Within r2SCAN+rVV10, Yb2CdSb2 [Cmc21] is found to have a number of 5d electrons per ytterbium atom in filled states of 1.8, a number of 4f electrons per ytterbium atom in filled states of 13.8, an occupied Yb 4f band center relative to the Fermi level of -0.27 eV, a number of 4d electrons per cadmium atom in filled states of 9.9, an occupied Cd 4d band center relative to the Fermi level of -9.87 eV and a number of 5s electrons per antimony atom in filled states of 1.4.

Within r²SCAN, BaCu2GeSeS3 [P1] is found to have a conduction-band effective mass of 0.46 mₑ.

Within r²SCAN, CoPt6Sn [P4/mmm] (+1% biaxial strain in the (001) plane) is found to have a density of electronic states g(E) within roughly 0.2 eV on either side of the Fermi level of 0.700 states/eV per atom, a spin polarization near EF of -9.98 %, a highest spin magnetic moment among all atomic sites of 2.438 Bohr magnetons, an energy relative to the unstrained structure of 2.367 meV/atom and an average in-plane normal stress (+ tensile, − compressive) of 2.408 GPa.

HfNbRuZn [I4/mmm] was studied in HSE, where its frequency of the lowest Γ-point optical mode (negative values denote imaginary frequencies) equals 97.83 cm⁻¹.

Within r²SCAN, Ti2MnIr2AgGa2 [P-4m2] is found to have a number of 3d electrons per titanium atom in filled states of 2.9, an occupied Ti 3d band center relative to the Fermi level of -2.31 eV, a number of 3d electrons per manganese atom in filled states of 5.7, an occupied Mn 3d band center relative to the Fermi level of -2.81 eV, a number of 5d electrons per iridium atom in filled states of 8.0 and an occupied Ir 5d band center relative to the Fermi level of -3.20 eV.

Within r²SCAN, YPd3Zn9 [C2/m] is found to have a zz component of the Y electric-field-gradient tensor in its principal axis system of 3.87 ×10²¹ V/m² and an asymmetry parameter of the electric field gradient at Y of 0.62.

potassium azide [R-3m] was studied in MACE-MPA-0 (machine-learned potential), where its E_form equals -0.23 eV atom⁻¹. Experimentally, KN3 (I4/mcm) has a formation enthalpy of -0.00358 eV/atom.

Within r2SCAN+rVV10, Bi15Te22 [Cm] (remark: with most of the surface rearranged) is found to have a percentage area of the main crystallographic form in the equilibrium habit of 71 % and an elongation of the Wulff shape of 1.1.

LiSm2IrO6 [P21/c] was studied in r²SCAN (remark: without LO-TO splitting), where its highest optical phonon frequency at Γ equals 687 cm⁻¹.

Within r2SCAN+rVV10 with HSE06 band edges, a vertical MoxW1−xSe2 (x = 0.75)/WTeS heterostructure of monolayers (remark: this method failed a lab check: barrier for holes) is found to have a valence band step from Mo0.75W0.25Se2 to WTeS of -0.487 eV.

BiCu3O2(SeO3)2I [Pmmn] (at 300 kelvin) was studied in r2SCAN+rVV10, where its median mean free path of heat carriers equals 24 nm, its median speed of heat-carrying phonons equals 1.9 km/s and its median heat-carrier lifetime equals 11 ps.

Within r²SCAN, copper(III) fluoride [Im-3] is found to have a bulk modulus B of 62 GPa.

Within HSE, Ba2NiWO6 [Fm-3m] is found to have a theoretical minimum direct band gap of 4.72 eV, a theoretical Eg^SOC of 4.58 eV, a mass per unit volume of 7.76 g/cm³ and a decomposition energy (negative if stable) of -23 meV/atom. When it is measured, the band gap is 3.2 eV (powder, UV-visible diffuse reflectance).

PbMgCd2F8 [P2/m] was studied in r²SCAN, where its zz component of the Pb electric-field-gradient tensor in its principal axis system equals 19.1 ×10²¹ V/m², its asymmetry parameter of the electric field gradient at Pb equals 0.06, its zz component of the Mg electric-field-gradient tensor in its principal axis system equals 0.51 ×10²¹ V/m², its asymmetry parameter of the electric field gradient at Mg equals 0.70, its Mg quadrupolar coupling constant CQ (absolute value) equals 2.47 MHz and its highest zero-field quadrupole resonance frequency of the Mg nuclei equals 0.687 MHz.

Mg2BeHg3Te6 [P3m1] was studied in MN15, where its theoretical band gap Eg equals 1.72 eV.

C13H13N3O3 [P-1] was studied in r2SCAN+rVV10 shifted to the HSE06 gap, where its theoretical offset of the absorption onset above the band gap equals 0.01 eV, its direct-transition absorption onset at α = 10 × 10⁴ cm⁻¹ equals 2.24 eV and its photovoltaic efficiency limit of a 0.5 μm film from direct optical transitions equals 22.1 %.

Ca4Ti3O10 [Pbca] was studied in r²SCAN, where its ΔE_hull equals 7 meV/atom, its E_coh equals 6.40 eV atom⁻¹ and its mass per unit volume equals 3.88 g/cm³.

Cs2CoI5 [I4mm] was studied in r2SCAN+U+rVV10, where its me* (∥ ab) equals 0.75 mₑ and its c-axis electron effective mass equals 8.9 mₑ.

Tb incorporated on the Ge sublattice in Ge3TeSe2 [P3m1] (1a site (0, 0, 0), most favorable growth conditions for the defect) was studied in r2SCAN+rVV10 with HSE06 band edges, where its ΔHf (EF = E_VBM + Eg/2) equals 1.06 eV.

CsRbCdGe [Amm2] was studied in r²SCAN, where its theoretical minimum direct band gap equals 0.33 eV.

Y2ZrSi2 [P4/mbm] was studied in r²SCAN, where its zz component of the Si electric-field-gradient tensor in its principal axis system equals 2.57 ×10²¹ V/m² and its asymmetry parameter of the electric field gradient at Si equals 0.44.

Within r²SCAN, Ca2NiZn7 [P-4m2] is found to have a resistivity × MFP, worst axis of 25.1 ×10⁻¹⁶ Ω m².

glassy germanium-selenium-sulfur (38 at.% Ge, 34 at.% Se and 28 at.% S) was studied in r2SCAN with HSE06's shift (remark: a learned potential made the glass), where its n (λ = 1550 nm) equals 2.497.

Within r2SCAN+U, AcCrTeO6 [P312] is found to have an E_form of -2.42 eV atom⁻¹.